[r2SCAN] Y5SiSe4 in I4/m: energy above hull (E_hull) = 0.0 meV atom⁻¹, crystal binding energy relative to isolated atoms = 5.42 eV atom⁻¹, density of states at the Fermi level = 0.39 per eV per atom, γ_band = 9.2 mJ/(mol K²), ρ = 5.40 g cm⁻³
[r2SCAN] SrCaZn₄ in F4̄3m: energy above hull (E_hull) = 69 meV atom⁻¹, crystal binding energy relative to isolated atoms = 1.84 eV atom⁻¹, density of states at the Fermi level = 0.58 per eV per atom, γ_band = 8.28 mJ/(mol K²), ρ = 5.14 g cm⁻³
[r2SCAN] CaRhO₃ in P2₁/m: energy above hull (E_hull) = 0.0 meV atom⁻¹, crystal binding energy relative to isolated atoms = 5.13 eV atom⁻¹, density of states at the Fermi level = 0.20 per eV per atom, γ_band = 2.40 mJ/(mol K²), ρ = 5.69 g cm⁻³
[r2SCAN] Pt₂Si in I4/mmm: energy above hull (E_hull) = 0.0 meV atom⁻¹, crystal binding energy relative to isolated atoms = 6.11 eV atom⁻¹, density of states at the Fermi level = 0.23 per eV per atom, γ_band = 1.65 mJ/(mol K²), ρ = 14.99 g cm⁻³, heat of formation with spin-orbit effects included = -0.733 eV atom⁻¹ [experimental value: density = 15.196 g/cm³ (α, ZrH2 type, at 34 at.% Si, X-ray density), formation enthalpy = -190 kJ/mol (298.15 K, calorimetry)]
[r2SCAN] BaGa₂Ge₂ in Cmcm: energy above hull (E_hull) = 20 meV atom⁻¹, crystal binding energy relative to isolated atoms = 3.56 eV atom⁻¹, density of states at the Fermi level = 0.11 per eV per atom, γ_band = 1.30 mJ/(mol K²), ρ = 5.80 g cm⁻³
[r2SCAN] Ba₅Si in C2/m: energy above hull (E_hull) = 70 meV atom⁻¹, crystal binding energy relative to isolated atoms = 2.63 eV atom⁻¹, density of states at the Fermi level = 0.59 per eV per atom, γ_band = 8.40 mJ/(mol K²), ρ = 3.60 g cm⁻³
[r2SCAN+rVV10] La₂GeSe in Pmmn: energy above hull (E_hull) = 11 meV atom⁻¹, crystal binding energy relative to isolated atoms = 5.48 eV atom⁻¹, density of states at the Fermi level = 0.15 per eV per atom, γ_band = 1.40 mJ/(mol K²), ρ = 6.01 g cm⁻³
[r2SCAN+rVV10] Bi₂SbSe₃ in P3̄m1: energy above hull (E_hull) = 5 meV atom⁻¹, crystal binding energy relative to isolated atoms = 3.03 eV atom⁻¹, density of states at the Fermi level = 0.04 per eV per atom, γ_band = 0.60 mJ/(mol K²), ρ = 7.27 g cm⁻³, heat of formation with spin-orbit effects included = -0.282 eV atom⁻¹
[r2SCAN] VIr₂Pt in Ama2: energy above hull (E_hull) = 44 meV atom⁻¹, crystal binding energy relative to isolated atoms = 6.65 eV atom⁻¹, density of states at the Fermi level = 0.63 per eV per atom, γ_band = 5.96 mJ/(mol K²), ρ = 18.67 g cm⁻³, heat of formation with spin-orbit effects included = -0.493 eV atom⁻¹
[r2SCAN+rVV10] Sn₄SbTe₅ in I4/m: energy above hull (E_hull) = 53 meV atom⁻¹, crystal binding energy relative to isolated atoms = 3.11 eV atom⁻¹, density of states at the Fermi level = 0.47 per eV per atom, γ_band = 11.0 mJ/(mol K²), ρ = 6.52 g cm⁻³, heat of formation with spin-orbit effects included = -0.187 eV atom⁻¹
[r2SCAN] Ni₅SnSb in P4/mmm: energy above hull (E_hull) = 61 meV atom⁻¹, crystal binding energy relative to isolated atoms = 4.24 eV atom⁻¹, density of states at the Fermi level = 0.50 per eV per atom, γ_band = 8.19 mJ/(mol K²), ρ = 9.12 g cm⁻³, heat of formation with spin-orbit effects included = -0.087 eV atom⁻¹
[r2SCAN] Sc3Ni3Zn8 in Immm: energy above hull (E_hull) = 52 meV atom⁻¹, crystal binding energy relative to isolated atoms = 3.03 eV atom⁻¹, density of states at the Fermi level = 0.53 per eV per atom, γ_band = 17.5 mJ/(mol K²), ρ = 6.55 g cm⁻³